Calculated properties

crystal & symmetry & system & method & remark & result & measured \\
\hline
Rh-Ni-Mg compound RhNi2Mg3 & No. 123 & - & PBEsol+DMFT & - & Sommerfeld coefficient 6.552 mJ/(mol K²) & - \\
Y-Mg-Fe compound YMgFe2 & No. 51 & - & PET-OMat, harmonic, on a structure that the potential relaxed and DFT didn't & - & MLIP ratio of the top to the bottom of the first phonon gap (1 if gapless) 1; zero-point energy from a machine-learned potential 32.1 meV atom⁻¹; vibrational contribution to the entropy at T = 298 K (ML potential) 128.8 J/(mol K) & - \\
RuO2 & P42/mnm & - & PBEsol+DMFT & - & Sommerfeld coefficient 14.028 mJ/(mol K²) & Sommerfeld coefficient 5.13 mJ/(mol K²) (from 1.1 to 10 K, from the heat capacity, on a single crystal) \\
LaNiO2 & P4/mmm & -3% biaxial strain in the (100) plane, other dimensions held & PBEsol+DMFT & - & Sommerfeld coefficient 21.180 mJ/(mol K²) & - \\
amorphous Si94Al6 oxide & - & - & r2SCAN+rVV10 & a learned potential made the glass; the cells have voids & vibrational contribution to the entropy at 300 K 1.67 k_B per atom; phonon zero-point energy 104 meV atom⁻¹ & - \\
Cs6Hg2Cl (cesium mercury chloride) & No. 14 & - & r2SCAN & - & distance to the convex hull 42 meV atom⁻¹; cohesive energy per atom 1.27 eV/atom; density of states at the Fermi level 0.32 per eV per atom; bare Sommerfeld coefficient 6.75 mJ/(mol K²); calculated density 3.43 g/cm³ & - \\
ZrTi2Ge (zirconium titanium germanide) & No. 63 & - & r2SCAN & - & distance to the convex hull 95 meV atom⁻¹; cohesive energy per atom 5.26 eV/atom; density of states at the Fermi level 0.92 per eV per atom; bare Sommerfeld coefficient 8.64 mJ/(mol K²); calculated density 5.93 g/cm³ & - \\
ZrNbVN (zirconium niobium vanadium nitride) & No. 99 & - & PBEsol+DMFT & - & Sommerfeld coefficient 8.396 mJ/(mol K²) & - \\
Zr-Pd-Ga compound ZrPd5Ga2 & No. 139 & - & r2SCAN & - & distance to the convex hull 24 meV atom⁻¹; cohesive energy per atom 4.71 eV/atom; density of states at the Fermi level 0.31 per eV per atom; bare Sommerfeld coefficient 5.84 mJ/(mol K²); calculated density 10.41 g/cm³ & - \\
Zr4CoAg & P4/mmm & - & PBEsol+DMFT & - & Sommerfeld coefficient 15.828 mJ/(mol K²) & - \\
Zr-Pt-Zn compound ZrPt2Zn & No. 225 & - & r2SCAN & - & distance to the convex hull 79 meV atom⁻¹; cohesive energy per atom 5.53 eV/atom; density of states at the Fermi level 0.46 per eV per atom; bare Sommerfeld coefficient 4.32 mJ/(mol K²); calculated density 13.7 g/cm³; formation energy per atom including spin-orbit coupling -0.869 eV/atom & - \\
Mo2CoRh5 & Amm2 & - & r2SCAN & - & distance to the convex hull 24 meV atom⁻¹; cohesive energy per atom 5.60 eV/atom; density of states at the Fermi level 0.70 per eV per atom; bare Sommerfeld coefficient 13.20 mJ/(mol K²); calculated density 11.58 g/cm³ & - \\
CaAgSi2 (calcium silver silicide) & No. 63 & - & a learned potential, harmonic, on a structure that the potential relaxed and DFT didn't & - & MLIP ratio of the top to the bottom of the first phonon gap (1 if gapless) 1.11; zero-point energy from a machine-learned potential 36.5 meV atom⁻¹; vibrational contribution to the entropy at T = 298 K (ML potential) 124.0 J/(mol K) & - \\
H2HfTe & No. 160 & - & PBEsol & - & 298.15 K entropy 78.44 J/(mol K) & - \\
Ta-Pd compound TaPd & No. 123 & - & PBEsol+DMFT & - & Sommerfeld coefficient 3.536 mJ/(mol K²) & - \\
Ti-Ir-Au-Zn compound TiIrAuZn & No. 99 & - & r2SCAN & - & distance to the convex hull 53 meV atom⁻¹; cohesive energy per atom 4.72 eV/atom; density of states at the Fermi level 0.49 per eV per atom; bare Sommerfeld coefficient 4.60 mJ/(mol K²); calculated density 13.63 g/cm³; formation energy per atom including spin-orbit coupling -0.548 eV/atom & - \\
Mn-Fe-Al compound MnFeAl12 & No. 38 & - & r2SCAN+DMFT at 600 K with a fixed double counting & - & minimum of the magnetic-ion character at the VBM and at the CBM (DMFT, 0 if gapless or if the gap is set by a wide band) 0.00 %; electronic heat capacity coefficient by DMFT 10.1 mJ/(mol K²) & - \\
HfPSbZr & No. 164 & - & r2SCAN & - & distance to the convex hull 0.0 meV atom⁻¹; cohesive energy per atom 5.69 eV/atom; density of states at the Fermi level 0.23 per eV per atom; bare Sommerfeld coefficient 2.16 mJ/(mol K²); calculated density 8.38 g/cm³; formation energy per atom including spin-orbit coupling -1.198 eV/atom & - \\
SrRhSn5 & P4/mmm & - & r2SCAN & - & distance to the convex hull 81 meV atom⁻¹; cohesive energy per atom 3.72 eV/atom; density of states at the Fermi level 0.28 per eV per atom; bare Sommerfeld coefficient 4.55 mJ/(mol K²); calculated density 7.39 g/cm³; formation energy per atom including spin-orbit coupling -0.349 eV/atom & - \\
a-Li13.3O60Ge26.7 & - & - & r2SCAN+rVV10 & a learned potential made the glass & vibrational contribution to the entropy at 300 K 2.19 k_B per atom; phonon zero-point energy 77.5 meV atom⁻¹ & - \\
Ni-Pt compound NiPt2 & No. 62 & - & r2SCAN+DMFT at 600 K with a fixed double counting & - & minimum of the magnetic-ion character at the VBM and at the CBM (DMFT, 0 if gapless or if the gap is set by a wide band) 0.00 %; electronic heat capacity coefficient by DMFT 16.5 mJ/(mol K²) & - \\
AsBa6I3Te2 & No. 12 & - & r2SCAN+rVV10 & - & distance to the convex hull 0.0 meV atom⁻¹; cohesive energy per atom 3.99 eV/atom; density of states at the Fermi level 0.39 per eV per atom; bare Sommerfeld coefficient 11.0 mJ/(mol K²); calculated density 5.08 g/cm³; formation energy per atom including spin-orbit coupling -1.837 eV/atom & - \\
La6Sn2AsTe3 & C2/m & - & r2SCAN+rVV10 & - & distance to the convex hull 13 meV atom⁻¹; cohesive energy per atom 5.16 eV/atom; density of states at the Fermi level 0.24 per eV per atom; bare Sommerfeld coefficient 6.8 mJ/(mol K²); calculated density 6.25 g/cm³; formation energy per atom including spin-orbit coupling -1.583 eV/atom & - \\
Cr-Al compound CrAl & No. 74 & (110) face, film thickness 3.7 Å & PBEsol+DMFT & - & Sommerfeld coefficient 7.424 mJ/(mol K²) & - \\